What is the ionization energy of yttrium (Y)? It is 6.22 eV.

Zirconium (Zr)'s ionization energy is 6.63 eV.

The element niobium (Nb) has an ionization energy of 6.76 eV.

Tables give the ionization energy of molybdenum (Mo) as 7.09 eV.

What is the ionization energy of technetium (Tc)? It is 7.12 eV.

The ionization energy of ruthenium (Ru) is 7.36 eV.